Calculated properties

Q: What does r²SCAN give for orthorhombic ScZnGaAl in Pmmm?
A: The N_3d(EF) of Sc in states/(eV·Sc atom) is 0.55, the N_3d(EF) of Zn in states/(eV·Zn atom) is 0.011, the N_4s(EF) of Ga in states/(eV·Ga atom) is 0.015, the N_4p(EF) of Ga in states/(eV·Ga atom) is 0.18 and the N_3p(EF) of Al in states/(eV·Al atom) is 0.19.

Task: estimate the r²SCAN result for monoclinic Y₅S₆ in C2/m.
Answer: maximum ρλ over the transport axes 23.3 ×10⁻¹⁶ Ω m²

Q: What does r2SCAN+rVV10 with HSE06 band edges give for the hafnium self-interstitial (Hfᵢ) in rhombohedral ordered Hf₀.₇₅Zr₀.₂₅S₂ in R3̄m (growth conditions most conducive to defect formation) (remark: further charges may be stable)?
A: The formation energy at the VBM for charge state +4 is -3.99 eV.

Task: estimate the GW (G₀W₀@r2SCAN) result for wurtzite beryllium oxide.
Answer: computed direct gap Eg^dir 11.18 eV, quasiparticle weight at the valence band maximum 0.83 and quasiparticle weight at the conduction band minimum 0.87
When it is measured, the band gap is 10.6 eV (wurtzite).

Q: What does r²SCAN give for Ga3SiCN3 in Pm (remark: signs depend on the cell's orientation)?
A: The d11 is 1.9 pC/N, the d12 is -0.9 pC/N, the d13 is -1.0 pC/N, the d15 is -0.3 pC/N, the d24 is -0.9 pC/N and the d26 is -1.8 pC/N.

Task: estimate the GLLB-SC result for orthorhombic Be₃ZnTe₃S in Imm2 (ordered, space group Cm, 42% unlike pairs).
Answer: hole effective mass mh* harmonically averaged over directions 0.327 m0

Q: What does r2SCAN+rVV10 give for triclinic CsAs₂Se₄ in P1̄?
A: The ΔHf is -0.48 eV/atom.

Task: estimate the r²SCAN result for monoclinic Y₆As₅Se in C2/m (remark: metallic, and in good metals electrons carry most of the heat).
Answer: B/G ratio 1.43, longitudinal sound velocity 5.36 km/s, transverse sound velocity 3.22 km/s, average speed of sound 3.57 km/s, Debye temperature 365 K and lower limit of lattice thermal conductivity 0.78 W/m·K

Task: estimate the mBJ result for monoclinic Mg₃Nb₂O₈ in C2/m (under uniaxial strain of -3% in the [100] direction).
Answer: median photon energy of the optical transitions 9.214 eV

Q: What does r2SCAN+rVV10 give for hexagonal CuCrS₂ (copper chromium disulfide) in P6₃mc?
A: The maximum atomic magnetic moment μ_max is 2.79 μB, the magnetization is 0.00 T and the magnetic energy difference ΔE = E_other − EFM (lowest-energy other order) is -6 meV per magnetic atom.
When CuCrS2 (R3m) is measured, the ordered moment is 2.37 μB (for Cr, by neutron diffraction).

Task: estimate the r²SCAN result for triclinic Pd₂Au₆Ga in P1̄.
Answer: spectral reflectance R(λ) at 450 nm 47 %, spectral reflectance R(λ) at 550 nm 54 %, spectral reflectance R(λ) at 633 nm 61 % and spectral reflectance R(λ) at 650 nm 62 %

Q: What does r2SCAN+U shifted to the HSE06 gap give for triclinic VOF₂ (vanadium oxydifluoride) in P1?
A: The computed energy difference ΔE (absorption onset minus band gap) is 0.02 eV, the lowest photon energy with direct absorption coefficient α_dir ≥ 10 μm⁻¹ is 2.65 eV, the α_direct at λ = 589 nm is 0.00 per μm and the ideal solar conversion efficiency of a 0.5 micron thick PV cell without phonon-assisted absorption is 14.3 %.

Task: estimate the r2SCAN+rVV10 result for La2MgTe4 in I-42d.
Answer: hull distance 87 meV atom⁻¹, cohesive energy 4.45 eV/atom, theoretical density 6.14 g/cm³ and formation energy E_f calculated with spin–orbit coupling (SOC) -1.546 eV/atom

Task: estimate the HSE result for tetragonal CuIn₄AlTe₈ in P4̄2m.
Answer: computed band gap 1.18 eV

Q: What does HISS give for a nanosheet of monoclinic Bi₅SbS₂Te₇ in Cm (number of layers: 1)?
A: The E_vac − E_CBM is 4.45 eV.

Q: What does r2SCAN, corrected for spin-orbit coupling give for orthorhombic Bi₆Cu₃S₁₀I in Pnma?
A: The ΔHf is -0.30 eV/atom.

Task: estimate the r2SCAN shifted to the HSE06 gap result for monoclinic KCu₄AsS₄ in P2₁.
Answer: refractive index in the long-wavelength limit 2.66, electronic dielectric constant 7.08, 589 nm refractive index 2.98, Δn (long-wavelength limit) 0.195, birefringence (λ = 589 nm) 0.259 and lowest photon energy with direct absorption coefficient α_dir ≥ 1 μm⁻¹ 2.35 eV

Task: estimate the HSE result for monoclinic Ca₂ScCrO₆ in P2₁/c.
Answer: largest absolute integrated magnetization in any Cr atomic sphere 0.92 μB

Task: estimate the r²SCAN result for tetragonal Sc₄RuCu in P4/mmm.
Answer: N_3d(EF) of Sc in states/(eV·Sc atom) 0.60, N_4d(EF) of Ru in states/(eV·Ru atom) 0.10 and N_3d(EF) of Cu in states/(eV·Cu atom) 0.16

Task: estimate the r2SCAN shifted to the HSE06 gap result for rhombohedral NaSn₂(AsO₄)₃ in R3̄c.
Answer: refractive index in the long-wavelength limit 1.67, electronic dielectric constant 2.80, 589 nm refractive index 1.69, Δn (long-wavelength limit) 0.019, birefringence (λ = 589 nm) 0.019 and Abbe value 44

Task: estimate the r²SCAN result for orthorhombic Er₂ZrS₅ in Pnma (remark: 4f levels left out).
Answer: slope of Eg versus pressure -15.6 meV/GPa, computed slope of Eg versus the natural logarithm of volume 1.45 eV, computed change in the smallest direct energy gap per unit volumetric strain 1.45 eV and bulk modulus (K) 92.8 GPa

Q: What does r²SCAN give for LaMgAuGa2 in Imm2?
A: The average volume per atom is 21.5 Å^3/atom.

Task: estimate the r²SCAN result for tetragonal Ta₂Ir₅RuGe₄ in I4/mmm (+1.6% equibiaxial strain in (001)).
Answer: average volume per atom 14.9 Å^3/atom

Q: What does HSE give for cubic Co₃PtN in Pm3̄m (+2% equibiaxial strain in (001))?
A: The computed band gap is 0.00 eV.